First-principles data

| formula | space group | case | functional | remark | result | measured |
|---|---|---|---|---|---|---|
| PuNH | No. 216 | - | r2SCAN meta-GGA | - | net magnetic moment μ 1.33 μ_B/atom | - |
| Ca(VO)₂(PO₄)₂ | No. 43 | - | r²SCAN+U | - | average volume per atom 11.1 Å3/atom | volume 11.15 Å³/atom (293 K, diffraction) |
| Au₂SiS₃ | No. 36 | - | r²SCAN+rVV10 shifted to the HSE06 gap | - | n_∞ 2.59; optical permittivity ε_opt 6.70; index of refraction n for 589 nm light 2.80; long-wavelength refractive-index anisotropy 0.257; birefringence (λ = 589 nm) 0.269; direct optical absorption onset E_onset at 1 μm⁻¹ 2.38 eV | - |
| orthorhombic SnSe | No. 62 | selenium-site vacancy (VSe) | HSE06 hybrid DFT | further charges may be stable | charge-state transition level (+2/0) referenced to the VBM 0.68 eV; charge-state transition level (+2/0) under the CBM 0.36 eV | - |
| SrGd₂O₄ | No. 62 | (100)-oriented surface | r2SCAN meta-GGA | - | E_surf 1.07 J m⁻² | - |
| InGaTeO₆ | No. 150 | - | r2SCAN meta-GGA | - | modulus of elasticity in shear 82 GPa; modulus of elasticity 214 GPa | - |
| Fm-3m NaI(110) on Imma Zn2SnO4(100) [spinel (110)] | - | - | r²SCAN+rVV10 | - | interface separation energy 1.03 J m⁻²; minimum interfacial distance 2.29 Å; interfacial dipole shift -0.293 eV | - |
| Ti₂NbCo | No. 123 | - | r2SCAN meta-GGA | - | logarithmic derivative of the magnetic moment with respect to volume 1.86; B 146 GPa | - |
| Y₂FeGa | No. 123 | - | r2SCAN meta-GGA | - | density of states at the Fermi energy 0.80 per eV per atom | - |
| NdRhSi₃ | No. 107 | - | r2SCAN meta-GGA | - | modulus of elasticity in shear 63.8 GPa; modulus of elasticity 164 GPa; ν 0.28; crystallographic density D_x 6.28 g/cc; B 126 GPa; universal anisotropy index A^U 0.03 | - |
| Cs₂MgI₃Cl | No. 71 | - | r2SCAN meta-GGA | - | lowest zone-center optical phonon frequency (negative if imaginary) 27.05 cm-1; ⟨ε_∞⟩ 3.081; long-wavelength refractive index n_∞ averaged over polarisation directions 1.755 | - |
| Gd₃Si₂O₆Cl₅ | No. 12 | - | HSE06 hybrid DFT | - | theoretical smallest direct band-gap energy E_g,dir 6.28 eV | - |
| K₅NaBr₆ | No. 12 | - | r²SCAN+rVV10 | - | average QTAIM charge of K 0.83 e; average QTAIM charge of Na 0.89 e; average QTAIM charge of Br -0.84 e | - |
| HfTiAl | No. 194 | - | r2SCAN meta-GGA | - | absorption cross section per unit volume of a small sphere in water from 400 to 700 nm 13 μm²/μm³; absorption cross section per unit volume of a small sphere in water from 700 to 1350 nm 4.3 μm²/μm³ | - |
| Sr₂CuInO₃S | No. 129 | - | r2SCAN meta-GGA | without LO-TO splitting | highest optical phonon frequency at Γ 655 cm-1 | - |
| Ba₂MgIn₃ | No. 8 | +1.5% equibiaxial strain in (001) | r2SCAN meta-GGA | - | a-axis length 12.47 Å; b-axis lattice constant 5.314 Å; lattice constant c 8.658 Å; crystallographic density D_x 5.269 g/cc; average distance from each atom to its closest neighbor 3.224 Å; min. Ba–1NN distance 3.581 Å | - |